[r²SCAN] tetragonal Ga₂PtSc₃ in P4/mmm: atomic volume = 18.4 Å³ per atom
[r²SCAN+U] hexagonal F₆MnRb₂: crystal density = 3.89 g/cm³, energy above the convex hull of competing phases = -62 meV atom⁻¹; vs measured: density = 3.98 g/cm³ (hexagonal, K2MnF6 type, X-ray density)
[r²SCAN with HSE06 band edges] Ca on top of CdSe (10-10) (remark: this method failed a lab check: a barrier's change between two contacts on one III–V crystal; this method failed a lab check: a barrier's change between two nitrides or other such compounds on Si or Ge): φBn = -0.42 eV, φBp = 1.84 eV
[r²SCAN] orthorhombic IrRh₂V in Cmcm: reflectivity at 450 nm = 72 %, reflectivity at 550 nm = 72 %, reflectivity at 633 nm = 69 %, reflectivity at 650 nm = 69 %
[r²SCAN+rVV10] Ba2AgAu3Bi4 in P-4m2: unscreened Drude plasma frequency ħω_p = 3.87 eV, minimum unscreened plasma energy over polarizations = 2.19 eV, position of the lowest plasmon resonance = 10.69 eV, solar energy absorption of an opaque layer = 48 %, luminous transmittance T_lum for a 10 nm thin film = 27 %, hyperbolic bandwidth = 0.00 eV
[GGA-PBEsol] rhombohedral Be₃HgS₃Se in R3m, uniaxially strained by -1% along [11-20]: lowest optical phonon frequency at Γ (imaginary shown as negative) = 35.72 1/cm
[PBEsol+D3] tetragonal HgK₂SiTe₄ in I-42m (remark: doubtful: it includes the strain energy of another functional's geometry): ΔHf = -0.52 eV/atom
[r²SCAN] tetragonal MnMoO₄ in P4/nbm (remark: not the ground state): atomic volume = 11.1 Å³ per atom; vs measured: MnMoO4 (C2/m): volume = 14.23 Å³/atom (diffraction)
[r²SCAN+rVV10] Im-3m Nb(110) on Pnma LaInO3(100) (remark: this method failed a lab check: work of separation): work per unit area to separate the interface into two free surfaces = 3.11 J/m2
[HSE] HfZr3Ag8 in Immm, on the lattice of HfZr3Pd8: calculated Eg = 0.00 eV
[r²SCAN+rVV10] (101)-oriented monoclinic In₅Se₇Tl surface in P2₁/m: surface energy = 0.40 J/m2
[r²SCAN] tetragonal Ba₂CuPt₃Si₄ in P-4m2 (remark: metallic, and in good metals electrons carry most of the heat): Pugh's ratio B/G = 2.31, longitudinal sound velocity vL = 3.83 km s⁻¹, transverse speed of sound = 2.01 km s⁻¹, mean sound velocity vm = 2.24 km s⁻¹, Debye temperature = 248 K, minimum lattice thermal conductivity κ_min = 0.60 W m-1 K-1
[r²SCAN, with independent particles] Ruddlesden-Popper Ba₂O₄Ru: film extinction coefficient at 248 nm = 0.53, Re(ñ) of the film at 248 nm = 2.41
[r²SCAN+U and HSE06] monoclinic CrFeO₈V₂ in C2/m: high-frequency relative permittivity = 4.77, lattice contribution to the permittivity ε_latt = 7.57, real part of the refractive index = 2.18, Δn = 0.010, sub-bandgap reflectance = 0.138, electronic polarizability volume = 19.1 Å³ per formula unit
[r²SCAN] orthorhombic Co₃Ni₅ in Pmm2, point defect V_{Co}⁰ (site 1 of 3), cell size N_atoms = 32 (remark: doubtful): total spin moment ms of the cell = 35.28 μB
[r²SCAN+U+rVV10 shifted to the HSE06 gap] Rb2KVCl6 in C2/m: absorption threshold for vertical transitions at α = 1 μm⁻¹ = 3.21 eV, calculated absorption onset relative to the band gap = 0.16 eV, absorption threshold for vertical transitions at α = 10 μm⁻¹ = 4.73 eV, linear absorption coefficient (direct transitions, 589 nm) = 0.00 per μm, η_max of an ideal 0.5 μm thick solar cell (direct transitions only) = 0.7 %
[r²SCAN for the defects, against the other code's G0W0 band edges] tetragonal As₂O₅ in P4₁2₁2: p-type pinning energy E_pin(p) − E_VBM(G₀W₀) = 2.07 eV, n-type pinning energy below the G0W0 conduction band minimum = -0.89 eV
[r²SCAN+rVV10] monoclinic Ag₂Ba₂S₂Se in C2/m: shear modulus = 19.3 GPa, elastic modulus = 51.0 GPa, Poisson's ratio ν = 0.32, crystal density = 5.37 g/cm³, K = 46.9 GPa, elastic anisotropy (universal index) = 1.1
[r²SCAN] orthorhombic AlSe₄W in Cmmm: atomic volume = 22.5 Å³ per atom
[r²SCAN+rVV10] trigonal Ba₃P₂Se₈ in P-3m1: energy above the ground-state hull = 29 meV atom⁻¹, cohesive energy per atom = 4.01 eV/atom, crystal density = 4.88 g/cm³
[HSE] monoclinic CaGe₂O₇Zr in C2/c: calculated direct band gap = 6.04 eV
[r²SCAN] orthorhombic Ag₃F₈Ru in C222: percent change in lattice parameter a per 1% change in volume = 0.85, percentage b-axis strain at 1% volumetric strain = 0.15, relative change in cell parameter c (%) for a relative volume change of 1% = 0.00
[r²SCAN] trigonal CGeTaV in P-3m1: B0 = 205 GPa
[r²SCAN+rVV10] trigonal PtSe₂ (0001) deposited on rhombohedral Sb₂Te₂Se (0001) (remark: this method failed a lab check: work of separation): work per unit area to separate the interface into two free surfaces = 0.27 J/m2